{"formula": "pyrite-type ruthenium ditelluride (RuTe2)", "case": "at 3 GPa", "experiment": "RuTe2 (Pa-3) at ambient pressure: heat capacity = 72.42 J/(mol K) (powder, 298.15 K, adiabatic calorimetry), standard entropy = 94.95 J/(mol K) (powder, 298.15 K, adiabatic calorimetry)", "xc": "LDA", "minimum optical phonon frequency ω_min at the Γ point (imaginary modes negative) [cm-1]": 103.5, "direction-averaged CLTE at 300 K [ppm/°C]": 5.895, "Grüneisen constant γ at 300 K": 1.459, "molar heat capacity at constant pressure and 300 K [J/(mol K)]": 70.92, "S(298.15 K) [J/(mol K)]": 93.72}
{"formula": "Cd2SeTe", "sg": "P3m1", "xc": "PET-OMAD-S (machine-learned potential)", "minimum optical phonon frequency ω_min at the Γ point (imaginary modes negative) [cm-1]": 29.33, "direction-averaged CLTE at 300 K [ppm/°C]": 5.920, "linear thermal expansion coefficient perpendicular to the c axis at 300 K [ppm/°C]": 10.19, "α_c at 300 K [ppm/°C]": -2.620, "Grüneisen constant γ at 300 K": 0.612, "molar heat capacity at constant pressure and 300 K [J/(mol K)]": 97.24}
{"formula": "ScPdSn", "sg": "No. 216", "xc": "PET-OMAD-S (machine-learned potential)", "minimum optical phonon frequency ω_min at the Γ point (imaginary modes negative) [cm-1]": 151.7, "direction-averaged CLTE at 300 K [ppm/°C]": 13.57, "Grüneisen constant γ at 300 K": 2.142, "molar heat capacity at constant pressure and 300 K [J/(mol K)]": 73.86, "S(298.15 K) [J/(mol K)]": 115.89}
{"formula": "GaAl5N5Sb", "sg": "No. 146", "xc": "PET-OMAD-S (machine-learned potential)", "minimum optical phonon frequency ω_min at the Γ point (imaginary modes negative) [cm-1]": 118.5, "direction-averaged CLTE at 300 K [ppm/°C]": 5.232, "Grüneisen constant γ at 300 K": 0.927, "molar heat capacity at constant pressure and 300 K [J/(mol K)]": 219.8, "S(298.15 K) [J/(mol K)]": 196.2}
{"formula": "LuRhH6", "sg": "No. 166", "xc": "PBEsol", "minimum optical phonon frequency ω_min at the Γ point (imaginary modes negative) [cm-1]": 61.80, "direction-averaged CLTE at 300 K [ppm/°C]": 15.44, "linear thermal expansion coefficient perpendicular to the c axis at 300 K [ppm/°C]": 35.26, "α_c at 300 K [ppm/°C]": -24.19, "Grüneisen constant γ at 300 K": 1.595, "molar heat capacity at constant pressure and 300 K [J/(mol K)]": 96.88}
{"formula": "ScAgTe2", "sg": "No. 113", "xc": "PET-OMAD-S (machine-learned potential)", "minimum optical phonon frequency ω_min at the Γ point (imaginary modes negative) [cm-1]": 52.83, "direction-averaged CLTE at 300 K [ppm/°C]": 17.59, "linear thermal expansion coefficient perpendicular to the c axis at 300 K [ppm/°C]": 31.54, "α_c at 300 K [ppm/°C]": -10.31, "Grüneisen constant γ at 300 K": 1.702, "molar heat capacity at constant pressure and 300 K [J/(mol K)]": 99.28}
{"formula": "double perovskite Ba2ScNbO6", "xc": "PBEsol", "minimum optical phonon frequency ω_min at the Γ point (imaginary modes negative) [cm-1]": 95.80, "direction-averaged CLTE at 300 K [ppm/°C]": 8.168, "Grüneisen constant γ at 300 K": 1.591, "molar heat capacity at constant pressure and 300 K [J/(mol K)]": 207.9, "S(298.15 K) [J/(mol K)]": 234.2}
{"formula": "AuAg2In", "sg": "No. 123", "xc": "r2SCAN", "minimum optical phonon frequency ω_min at the Γ point (imaginary modes negative) [cm-1]": 68.20, "direction-averaged CLTE at 300 K [ppm/°C]": 22.61, "Grüneisen constant γ at 300 K": 3.107, "molar heat capacity at constant pressure and 300 K [J/(mol K)]": 105.12, "S(298.15 K) [J/(mol K)]": 192.68}
{"formula": "GaAl3Sb4", "sg": "No. 6", "xc": "PBEsol", "minimum optical phonon frequency ω_min at the Γ point (imaginary modes negative) [cm-1]": 42.16, "direction-averaged CLTE at 300 K [ppm/°C]": 4.535, "Grüneisen constant γ at 300 K": 0.552, "molar heat capacity at constant pressure and 300 K [J/(mol K)]": 184.72, "S(298.15 K) [J/(mol K)]": 276.56}
{"formula": "hR24-WB3", "sg": "R-3m", "xc": "r2SCAN", "minimum optical phonon frequency ω_min at the Γ point (imaginary modes negative) [cm-1]": 190.9, "direction-averaged CLTE at 300 K [ppm/°C]": 3.813, "Grüneisen constant γ at 300 K": 1.300, "molar heat capacity at constant pressure and 300 K [J/(mol K)]": 58.24, "S(298.15 K) [J/(mol K)]": 46.44}
{"formula": "FeCoAl2", "sg": "No. 225", "case": "at 5 GPa", "xc": "PET-OMAD-S (machine-learned potential)", "minimum optical phonon frequency ω_min at the Γ point (imaginary modes negative) [cm-1]": 258.7, "direction-averaged CLTE at 300 K [ppm/°C]": 8.633, "Grüneisen constant γ at 300 K": 1.676, "molar heat capacity at constant pressure and 300 K [J/(mol K)]": 85.60, "S(298.15 K) [J/(mol K)]": 80.56}
{"formula": "NiAl", "sg": "C2/m", "experiment": "NiAl (CsCl type, Pm-3m): standard entropy = 12.93 cal/(mol K) (298 K); NiAl (Pm-3m): linear thermal expansion coefficient = 14.5 10⁻⁶/K (mean up to 600 C), heat capacity = 45.9 J/(mol K) (300 K)", "xc": "r2SCAN", "minimum optical phonon frequency ω_min at the Γ point (imaginary modes negative) [cm-1]": 156.0, "direction-averaged CLTE at 300 K [ppm/°C]": 10.40, "Grüneisen constant γ at 300 K": 1.697, "molar heat capacity at constant pressure and 300 K [J/(mol K)]": 45.10, "S(298.15 K) [J/(mol K)]": 48.18}
{"formula": "Ti2Ga", "sg": "No. 194", "xc": "r2SCAN", "minimum optical phonon frequency ω_min at the Γ point (imaginary modes negative) [cm-1]": 118.4, "direction-averaged CLTE at 300 K [ppm/°C]": 9.238, "Grüneisen constant γ at 300 K": 1.451, "molar heat capacity at constant pressure and 300 K [J/(mol K)]": 72.09, "S(298.15 K) [J/(mol K)]": 88.35}
{"formula": "VRhSn", "sg": "No. 216", "xc": "PBEsol", "minimum optical phonon frequency ω_min at the Γ point (imaginary modes negative) [cm-1]": 200.0, "direction-averaged CLTE at 300 K [ppm/°C]": 7.218, "Grüneisen constant γ at 300 K": 1.652, "molar heat capacity at constant pressure and 300 K [J/(mol K)]": 70.44, "S(298.15 K) [J/(mol K)]": 93.93}
{"formula": "Mo3Cr", "sg": "No. 223", "xc": "r2SCAN", "minimum optical phonon frequency ω_min at the Γ point (imaginary modes negative) [cm-1]": 131.4, "direction-averaged CLTE at 300 K [ppm/°C]": 5.176, "Grüneisen constant γ at 300 K": 1.603, "molar heat capacity at constant pressure and 300 K [J/(mol K)]": 94.52, "S(298.15 K) [J/(mol K)]": 112.40}
{"formula": "ScTe", "sg": "P-6m2", "xc": "PET-OMAD-S (machine-learned potential)", "minimum optical phonon frequency ω_min at the Γ point (imaginary modes negative) [cm-1]": 213.5, "direction-averaged CLTE at 300 K [ppm/°C]": 12.00, "linear thermal expansion coefficient perpendicular to the c axis at 300 K [ppm/°C]": 11.77, "α_c at 300 K [ppm/°C]": 12.45, "Grüneisen constant γ at 300 K": 1.493, "molar heat capacity at constant pressure and 300 K [J/(mol K)]": 48.26}